Cs₇Na₅Ce₄F₂₄ [R3m] by r²SCAN+U -> formation energy per atom -3.5 eV/atom
K₂BaSnTe₄ [I4̄2m] by r2SCAN meta-GGA -> ρ 4.59 g/cm^3, energy above the convex hull of competing phases 5 meV atom⁻¹; vs experimental value: K2BaSnTe4 (cubic): density 4.745 g/cm³ (single crystal, calculated from X-ray cell)
Li3MoCl6 [Cm] by r2SCAN meta-GGA -> max. atomic moment 1.80 μ_B, magnetization 0.00 T, ferromagnetic stabilization energy relative to the lowest competing magnetic order -529 meV per magnetic atom
CoCu [Cmmm] by PET-OMat-S (machine-learned potential) (remark: without LO-TO splitting) -> highest optical phonon frequency at Γ 267 cm-1
NaLiZn₂P₂ [Pmc2₁] by r²SCAN+rVV10 -> ρ 3.87 g/cm^3, atomisation energy per atom 2.72 eV/atom
trigermanium tetranitride [I4̄3d] by DFT (PBEsol) -> volume 11 Å³ per atom
D022 titanium trialuminide [I4/mmm] by r2SCAN meta-GGA (remark: without LO-TO splitting) -> highest optical phonon frequency at Γ 361 cm-1
Ta₂NbP₃ [P6̄] by PET-OMat-S (machine-learned potential) -> elastic constant C44 70.02 GPa
In2GaAlN4 [P3m1] by PBE0@PBE -> theoretical electronic band gap 2.0 eV
HfZrNi [Pnma] by r2SCAN meta-GGA -> formation energy per atom -0.3 eV/atom
Sr3In2As4 [C2/c] by r²SCAN+rVV10 -> formation energy per atom -1.0 eV/atom
AcPt2Sn [Pmma] by r²SCAN+rVV10 -> net magnetization 0.0 μB/atom
NiAgIr₂ [P4/mmm], on the lattice of NiAgCu2 by DFT (PBE) -> net magnetization 0.0 μB/atom
TlAuS [Cmcm] by vdW-DF-cx -> ρ 9.34 g/cm^3
rock salt calcium monoselenide [Fm3̄m], +2.4% biaxial strain in the (001) plane, other dimensions held by PBE+D3 -> theoretical smallest valence-to-conduction band gap at the same k-point 2.992 eV; vs experimental value: unstrained CaSe (Fm-3m): smallest direct gap 4.9 eV
CaC2-type barium dioxide by r2SCAN meta-GGA -> electron effective mass for density of states calculations 0.66 m₀, effective electron mass mn* in the direction of lowest mass 0.44 m₀, largest principal value of the conduction-band effective mass tensor 1.57 m₀, energy separation to the next conduction band at the CBM 2.29 eV, hole density-of-states effective mass 6.21 m₀, hole effective mass in the lightest direction 1.48 m₀